Computed values

P4O8 (C2/c) / r2SCAN / volume per atom: 14.4 Å^3/atom
hexagonal Os4B5 (P63/mmc) / r2SCAN / volume per atom: 9.9 Å^3/atom
hexagonal LiMnVO5 (P-6) / r2SCAN+U / volume per atom: 12.6 Å^3/atom
Fe2ZrSi2 (I4/mmm) / PBEsol / volume per atom: 13.4 Å^3/atom
hexagonal YCuGeH (P-6m2) / r2SCAN / volume per atom: 14.3 Å^3/atom
2H-CuInO2 / LDA / volume per atom: 13.2 Å^3/atom [lab value: CuInO2 (R-3m): volume = 13.60 Å³/atom (diffraction)]
hexagonal SrSn3 (P63/mmc) / r2SCAN / volume per atom: 29.7 Å^3/atom
tetragonal KH4Cl5 (I41/a) / r2SCAN+rVV10 / volume per atom: 23.4 Å^3/atom
hexagonal NbN (P-62m) / PBE / volume per atom: 11.6 Å^3/atom [lab value: NbN (Fm-3m): volume = 10.57 Å³/atom (diffraction)]
Np2Pd2In (P4/mbm) / r2SCAN / volume per atom: 23.1 Å^3/atom
hexagonal InGaO3 (P63/mmc), +1.6% uniaxial strain along [0001] / PBE+D3(BJ) / volume per atom: 12.0 Å^3/atom [lab value: unstrained InGaO3 (P63/mmc): volume = 11.42 Å³/atom (diffraction)]
CsCl-type LuHg / PBEsol / volume per atom: 23.2 Å^3/atom [lab value: volume = 23.46 Å³/atom (diffraction)]
ThSiTe (P4/nmm) / r2SCAN+D4 / volume per atom: 26.8 Å^3/atom
cubic LaYb3Pd4 (Im-3m) / r2SCAN / volume per atom: 21.8 Å^3/atom
rhombohedral NaMgF3 (R3c) / r2SCAN / volume per atom: 11.4 Å^3/atom [lab value: NaMgF3 (Pnma): volume = 11.23 Å³/atom (225 K, diffraction)]
AlB2-type ZrB2 (P6/mmm) / WC / volume per atom: 10.1 Å^3/atom [lab value: volume = 10.18 Å³/atom (diffraction)]